First-principles data

When Al3Se2S (space group C2/m, #12) (C2/m atomic arrangement) is calculated with DFT (PBEsol), the electronic density of states near the Fermi level (within about 0.4 eV) is 0.403 states/eV per atom and the total energy with respect to the Immm-ordered phase is 1.000 meV per atom.
When CuCo2Fe3(PO4)6 (space group R3, #146) is calculated with hybrid DFT (HSE06), the theoretical electronic band gap is 1.65 eV.
We ran DFT (r2SCAN) on SrAu2O4 (space group I41/a, #88) and found that its elastic modulus c16 is -18.4 GPa.
We ran DFT (r2SCAN) on AuGa (space group I4/mcm, #140) and found that its average volume per atom is 23.3 Å3/atom. Measurements on AuGa (Pnma) find a volume of 17.14 Å³/atom (diffraction).
When Al on Hf's site next to Mg on Hf's site in monoclinic HfO2 (space group P21/c) is calculated with hybrid DFT (HSE06) (remark: the host may rearrange around Al_Hf–Mg_Hf(0)), the complex binding energy (energy released on pairing) for (Al_Hf-Mg_Hf)^{×} formed from Al_Hf^{×} + Mg_Hf^{×} is 1.11 eV.
When the Ni–vacancy pair moving on the Zn sublattice in wurtzite zinc(II) oxide (space group P63mc, #186) (q = -2, unpaired electrons: 2) is calculated with hybrid DFT (HSE06), the migration energy for two-dimensional diffusion in the (0 0 1) plane is 1.05 eV and the max. ETS over solute jumps is 0.83 eV.
When Ag2CrV2Te6 (space group C2/m, #12) is calculated with r²SCAN+rVV10, the shortest V–Te distance is 2.71 Å, the shortest Ag–Te distance is 2.72 Å and the shortest Cr–Te distance is 2.74 Å.
We ran DFT (r2SCAN) on BaAg2In5 (space group Immm, #71) and found that its ρ is 7.41 g/cc, its E_compound − E_competing phases is 30 meV per atom, its cohesion energy is 2.78 eV/atom and its density of states at the Fermi level is 0.33 per eV per atom.
When the (001) surface of MgNi8Zn10Ga2Ge3 (space group Cm, #8) is calculated with RPBE (remark: on the MgNi2 side of (001), C next to Ni, O to Mg, Ni and Zn), the dissociative chemisorption energy of CO2 with fragments on neighbouring sites at the RPBE level is 0.08 eV.
When zincblende mercuric selenide (space group F-43m, #216) (uniaxial [111] strain of -1.5%) is calculated with PBEsol+D3(BJ), the E(ε) − E(0) is 1.094 meV per atom and the uniaxial stress (+ tensile, − compressive) is -0.798 GPa.
When MoFe2Pt8 (space group C2/m) is calculated with DFT (r2SCAN), the μ_0M_s is 0.59 T and the spin polarization of the density of states at the Fermi level is -11 %.
We ran r²SCAN+SOC on La2IrPd (space group P4/mmm, #123) and found that its theoretical electronic band gap is 0.00 eV.